V₂Fe₃Al in P4/mmm
functional: PET-OMat-S (machine-learned potential)
volume: 11.8 Å³/atom

LaYNi₁₀ in Pmmm
functional: r2SCAN meta-GGA
product of resistivity and electron mean free path along the least favourable axis: 14.7 ×10⁻¹⁶ Ω m²
current spin polarization: 9 %

B2 RuSi
functional: HSE06 hybrid DFT
calculated bandgap: 0.00 eV
measured: RuSi (P213): band gap = 0.26 eV (electrical transport)

AgCa₂GaS₄ in Pmn2₁
functional: r2SCAN meta-GGA
remark: doubtful
harmonic average of the effective mass of holes over crystal directions: 2.787 m0